First-principles data

hexagonal Na3 Sb3 U2 (P6_3/mcm)
functional: DFT (PBE)
average volume per atom: 29 A^3/atom

rhombohedral Al1 Be3 F9 Ne1 (R32)
functional: r2SCAN meta-GGA
average volume per atom: 14 A^3/atom

rock-salt InAs (Fm-3m)
functional: r2SCAN meta-GGA
average volume per atom: 23 A^3/atom
experiment: InAs (F-43m): volume = 27.79 Å³/atom (diffraction)

orthorhombic Co1 Ga2 Mn5 (Pmn2_1)
functional: r2SCAN meta-GGA
average volume per atom: 14 A^3/atom

body-centered cubic columbium
functional: PET-OMAD-S (machine-learned potential)
average volume per atom: 18 A^3/atom
experiment: volume = 17.98 Å³/atom (diffraction)

cubic F6 Hg1 Na2 (Fm-3m)
functional: r2SCAN meta-GGA
average volume per atom: 14 A^3/atom

orthorhombic C1 Si3 (Fmm2)
functional: GFN1-xTB (tight binding)
remark: doubtful: it relaxed to a cell whose proportions differ from the given one's by over 8%
average volume per atom: 17 A^3/atom

triclinic zinc phosphorus triselenide (Zn2P2Se6) (P-1)
functional: vdW-DF3-opt2
average volume per atom: 24 A^3/atom